Simulation summary

## TcRb2BrCl5 [I4mm, No. 107]
r2SCAN+rVV10 results
Néel temperature T_N: 17 K
magnetic ordering temperature in the mean-field approximation: 27 K
T_CW: -59 K
magnon band width: 7.4 meV
maximum magnon velocity v_max: 5.6 km/s
smallest spin wave velocity: 2.0 km/s

## Fe2La2O3S2 [I4/mmm, No. 139]
r²SCAN results
Néel temperature T_N: 121 K
magnetic ordering temperature in the mean-field approximation: 303 K
T_CW: -106 K
magnon band width: 53 meV
maximum magnon velocity v_max: 15 km/s

## VHg2CsBr8 [P-1, No. 2]
r2SCAN+rVV10 results
Néel temperature T_N: 4.6 K
magnetic ordering temperature in the mean-field approximation: 20 K
T_CW: -17 K
magnon band width: 5.5 meV
maximum magnon velocity v_max: 4.9 km/s

## MnRbFr2O4 [Imm2, No. 44]
r2SCAN+U results
Néel temperature T_N: 0.71 K
magnetic ordering temperature in the mean-field approximation: 2.0 K
T_CW: -0.49 K
magnon band width: 0.73 meV
maximum magnon velocity v_max: 0.37 km/s

## Mo2GdCsO8 [P2/c, No. 13]
r²SCAN results
Néel temperature T_N: 0.12 K
magnetic ordering temperature in the mean-field approximation: 0.53 K
T_CW: -0.67 K
magnon band width: 0.044 meV
maximum magnon velocity v_max: 0.027 km/s

## C6H12MnN8O2 [C2/c, No. 15]
r2SCAN+rVV10 results
Néel temperature T_N: 63 K
magnetic ordering temperature in the mean-field approximation: 156 K
T_CW: -172 K
magnon band width: 17 meV
maximum magnon velocity v_max: 9.2 km/s

## Fe2BeBr8 [P1, No. 1]
r2SCAN+U+rVV10 results
Néel temperature T_N: 17 K
magnetic ordering temperature in the mean-field approximation: 27 K
T_CW: -51 K
magnon band width: 3.6 meV

## LaMoO4 [Cmcm]
r2SCAN+U results
Néel temperature T_N: 27 K
magnetic ordering temperature in the mean-field approximation: 99 K
T_CW: -98 K
magnon band width: 51 meV
maximum magnon velocity v_max: 29 km/s

## FeSbO2F2 [C2/c]
r²SCAN results
Néel temperature T_N: 234 K
smallest spin wave velocity: 8.0 km/s

## CuSeO3 [C2/m, No. 12]
r2SCAN+U+rVV10 results
Néel temperature T_N: 23 K
magnetic ordering temperature in the mean-field approximation: 63 K
T_CW: -55 K
magnon band width: 43 meV
maximum magnon velocity v_max: 12 km/s
expt.: CuSeO3 (P21/c): Néel temperature = 8 K (by magnetic susceptibility, on a single crystal)

## TaFeO4 [Pnc2, No. 30]
r²SCAN results
Néel temperature T_N: 213 K
T_CW: -447 K
magnon band width: 46 meV
smallest spin wave velocity: 3.4 km/s
expt.: TaFeO4 (P42/mnm): Néel temperature = 180 K, Curie-Weiss temperature = -456 K

## Sr5AgO6 [C2/m]
r²SCAN results
Néel temperature T_N: 1.9 K
magnetic ordering temperature in the mean-field approximation: 3.0 K
T_CW: -0.78 K
magnon band width: 1.8 meV
maximum magnon velocity v_max: 1.1 km/s
smallest spin wave velocity: 0.16 km/s